Formula	Symmetry	System	Theory	Remark	net magnetization [μB per atom]	measured
lanthanum copper neptunium sulfide La2CuNpS5	Cmc2_1, No. 36	-	r²SCAN	-	0.44	-
EuAuIn	Pnma	-	r²SCAN	-	0.00	-
Zr2N2Po	P6_3/mmc, No. 194	-	HSE06	-	0.00	-
Ca4GeN4	P-1, No. 2	-	r²SCAN	-	0.00	-
Ti2Co3 intermetallic	I4/mmm, No. 139	using the Fe2Co3 cell parameters	MS1	-	0.47	-
Co2PtCu4 intermetallic	P1, No. 1	-	v2-sregTM	-	0.51	-
ZnNiFeScO5	P3m1	-	r2SCAN+U	-	0.00	-
neptunium bromide NpBr3	P6_3/m, No. 176	under biaxial strain of +1.6% in the (0001) plane	HSE06	-	1.00	-
scandium bismuth iron oxide ScBi2FeO6	R-3, No. 148	using the TiBi2FeO6 cell parameters	r²SCAN	-	0.50	-
strontium yttrium phosphide Sr3Y2P4	Pmc2_1, No. 26	-	r²SCAN	-	0.00	-
dolerophanite (Cu2O(SO4))	-	-	r2SCAN+U	-	0.00	CuS0.5O2.5 (alloy, C2/m): saturation moment per atom 0.0575 μB (along b, 1.5 K, neutron diffraction)
chromium boride Cr5B3	I4/mcm, No. 140	-	PBE0	-	0.17	-
Sc6GeTe5	C2/m, No. 12	-	r2SCAN+rVV10	-	0.00	-
V12CuGa3	Pmmm	-	r²SCAN	-	0.00	-
Fe2SiO4	R3m, No. 160	-	r²SCAN	-	1.14	-
MgVCo4Ga2 intermetallic	P4/mmm, No. 123	-	LAK	doubtful	0.23	-
FeCo3 intermetallic	Pm-3m, No. 221	-	r²SCAN	-	2.04	-
scandium palladium silicide Sc6Pd16Si7	Fm-3m, No. 225	-	r²SCAN	-	0.00	-
ZrTi2Rh3 intermetallic	P4/mmm, No. 123	-	r²SCAN	-	0.03	-
uranium iron phosphide UFe2P2	P4/nmm, No. 129	-	PBEsol	-	0.05	-
K2PuAs2O6	C2/m, No. 12	-	r²SCAN	-	0.36	-
HfMn4In intermetallic	F-43m, No. 216	-	r²SCAN	-	0.00	-
Ta2CrCo3	R-3m	-	r²SCAN	-	0.90	-
europium nickel manganese oxide Eu2NiMnO6	P2_1/c, No. 14	-	r2SCAN+U	-	1.70	-
Fe9CoPt2 intermetallic	C2/m, No. 12	under biaxial strain of +4.5% in the (001) plane	PBEsol	-	2.29	-
bismuth magnesium indium nitride BiMg2InN4	Pmn2_1, No. 31	-	HSE06	-	0.00	-
inverse weberite MnGaF5·2H2O	-	-	r2SCAN+U	-	0.00	-
Ta2MoBSb	Cmcm, No. 63	-	r2SCAN+rVV10	-	0.00	-
orthorhombic Ni4Nb2O9	Pbcn, No. 60	-	r2SCAN+U	-	0.00	-
Ba4IrPt intermetallic	R-3m, No. 166	-	r²SCAN	-	0.00	-
Hf5NbCo4 intermetallic	P4/mmm, No. 123	-	HSE06	-	0.40	-
Sc2ZrSn intermetallic	P4/mmm, No. 123	-	r²SCAN	-	0.58	-